Computed values

[r²SCAN] CaFe5As3 (space group P21/m, #11): Vzz at the Ca nucleus = 0.62 ×10²¹ V/m², quadrupole asymmetry parameter for calcium = 0.90, abs(CQ) for Ca = 0.607 MHz, highest ν_NQR(Ca) = 0.119 MHz
[Boltzmann equation in r2SCAN+rVV10] ordered In0.25Ga0.75S (space group P3m1, #156): fractional contribution of intermode tunnelling to κph at T = 300 K from the phonon Boltzmann equation in r2SCAN = 0.00 %, κ_lat anisotropy (most conductive over least conductive direction) at T = 300 K in r2SCAN with a dispersion correction = 20.6, minimum over directions of the lattice thermal conductivity (LTC) at 300 K using r²SCAN with a dispersion correction = 1.27 W/m-K, mean relative phonon linewidth at 300 K (dispersion-corrected r2SCAN) = 0.6 %, orientation-averaged phonon thermal conductivity at 300 K from r²SCAN Boltzmann transport calculations = 17.88 W/m-K
[r²SCAN] Gd3Mg3HgGa2 (space group P-62m, #189): plasma frequency ωp = 2.03 eV, Fermi velocity vF (rms) = 3.14 ×10⁵ m/s, ρ·λ = 39.9 ×10⁻¹⁶ Ω m², smallest intraband plasma frequency = 1.09 eV, highest plasma frequency ωp in any direction = 3.17 eV, product of resistivity and electron mean free path along the most favourable axis = 17.4 ×10⁻¹⁶ Ω m²
[PET-OMAD-S (machine-learned potential)] Bi2Se3 (space group R-3m): average volume per atom = 26.6 Å³/atom; vs lab value: volume 28.38 Å³/atom (diffraction)
[LDA] Ba2AsCl (space group R-3m, #166): lowest zone-centre optic mode frequency (negative when imaginary) = 77.65 cm^-1
[PBEsol] ScWF6 (space group Fm-3m, #225): lowest zone-centre optic mode frequency (negative when imaginary) = 64.05 cm^-1
[r2SCAN+rVV10] Zn2SnTe4 (space group P-42m): real permittivity ε′ at 633 nm = 11, imaginary relative permittivity (2nk) at 633 nm = 4.1
[derived from diffusion Monte Carlo on cohesion (with LDA's fixed nodes) and from the RPA on formation and cohesion (on r2SCAN's orbitals)] Sr(SH)I (space group P63mc, #186): cohesive energy missed by the RPA = 0.19 eV per atom